| crystal | symmetry | measured | method | remark | result |
|---|---|---|---|---|---|
| W2GeSiO8 | Cmm2, orthorhombic | - | r²SCAN | - | computed band gap 0.00 eV |
| hexagonal magnesium diboride | - | - | PET-MAD-S 1.6 (machine-learned potential) | without LO-TO splitting | highest Γ-point phonon frequency 603 cm-1 |
| Sr2GaAlSi2 | Pmm2, orthorhombic | - | r²SCAN | - | theoretical density 3.72 g/cm3; formation energy ΔEcp relative to the most competing phases 1 meV/atom; E_coh 3.73 eV per atom; DOS at the Fermi level 0.36 per eV per atom |
| Sc2Pt3Sn3 | P6_3/mcm, hexagonal | - | PBE | - | mean atomic volume 20.9 Å^3/atom |
| PbYCl5 | P-1, triclinic | - | r2SCAN+rVV10 | - | computed smallest direct gap 4.48 eV |
| H3PO2 | Cmc2_1, orthorhombic | - | r2SCAN+rVV10 | - | magnetic moment per atom 0.00 μB/atom |
| PtSiS | Pmn2_1, orthorhombic | - | r²SCAN | - | E_f -0.79 eV per atom |
| Ca4Co3O9 | P1 | - | r2SCAN+U | the magnetic order is undecided | maximum on-site magnetic moment 1.21 μ_B; magnetic polarization J 0.00 T; energetic preference for ferromagnetism over the lowest-lying alternative ordering -1 meV per magnetic atom |
| Sr4SnS5 | I4/m, tetragonal | - | HSE06 | - | computed band gap 2.25 eV |
| sodium lutetium sulfide (NaLuS2) | R-3m, rhombohedral | volume 21.49 Å³/atom (293 K, diffraction) | HSE06 | - | mean atomic volume 21.9 Å^3/atom |
| MnVO(PO4) | C2/c, monoclinic | - | r2SCAN+rVV10 | - | theoretical density 4.17 g/cm3; formation energy ΔEcp relative to the most competing phases 18 meV/atom; E_coh 5.74 eV per atom |
| AlSb | F-43m | volume 28.86 Å³/atom (diffraction) | PBEsol | - | mean atomic volume 29.2 Å^3/atom |
| YAc3Sb2 | P-4m2, tetragonal | - | PBEsol | - | mean atomic volume 34.3 Å^3/atom |
| YAgSe2 | P212121 | - | r2SCAN+rVV10 | - | E_f -1.42 eV per atom |
| MgCN2 | Pnma | - | TASK | - | computed Eg^dir − Eg (TASK) 0.00 eV |
| alpha-GeTe | R3m | linear thermal expansion coefficient 23 10⁻⁶/K (298 K) | PBEsol | doubtful | linear thermal expansion coefficient parallel to the c axis at room temperature 5.753 10⁻⁶/K |